DFT results

We ran r2SCAN+U on monoclinic Mo1 O9 S3 (Cc, no. 9) and found that its electron DOS mass m<sub>de</sub> is 5.2 m0, its effective density of states in the conduction band at 300 K is 3e+20 cm^-3, its CB1–CB2 separation within the CBM spin channel is 1.21 eV, its valence-band hole effective mass is 11 m0, its density of states effective mass of holes is 8.4 m0 and its N<sub>v</sub> at 300 K is 6.2e+20 cm^-3.
We ran r2SCAN meta-GGA on hexagonal N1 S1 Zr2 (P6<sub>3</sub>/mmc, no. 194) and found that its calculated electronic band gap is 0.00 eV.
Measurements on WO3 (P21/c) find a bulk modulus of 27 GPa. We ran r2SCAN meta-GGA on WO3 (Pnma) and found that its band gap pressure coefficient is 164 meV/GPa, its calculated V(dE_g/dV) is -7.27 eV, its calculated direct-gap volume deformation potential a<sub>V</sub> is -7.63 eV and its inverse volume compressibility is 44.4 GPa.
In experiments on AgAlS2 (I-42d) at ambient pressure, the volume is 20.80 Å³/atom (diffraction). We ran r2SCAN meta-GGA on chalcopyrite AgAlS<sub>2</sub> (under 1 GPa pressure) and found that its volume is 20.9 Å3/atom.
When Cs3FeF6 (Fm-3m) is calculated with r2SCAN+U, the volume is 21.3 Å3/atom.
When monoclinic Be1 Te2 Zn1 (Cm, no. 8) (temperature: 300 K) is calculated with r2SCAN+rVV10, the phonon thermal conductivity in the a direction inside one 100 nm grain is 5.2 W/m·K, the phonon thermal conductivity in the b direction inside one 100 nm grain is 8.3 W/m·K and the κ<sub>L</sub> ∥ c (within one 100 nm grain) is 6.3 W/m·K.
When Sr2AgZn (Amm2) is calculated with r2SCAN meta-GGA, the calculated electronic band gap is 0.00 eV.
We ran r2SCAN meta-GGA on hexagonal Ba3 O9 Te2 (P6<sub>3</sub>/mmc, no. 194) (temperature: 300 K) and found that its phonon thermal conductivity in the a direction inside one 100 nm grain is 1.7 W/m·K, its phonon thermal conductivity in the b direction inside one 100 nm grain is 1.7 W/m·K and its κ<sub>L</sub> ∥ c (within one 100 nm grain) is 1.9 W/m·K.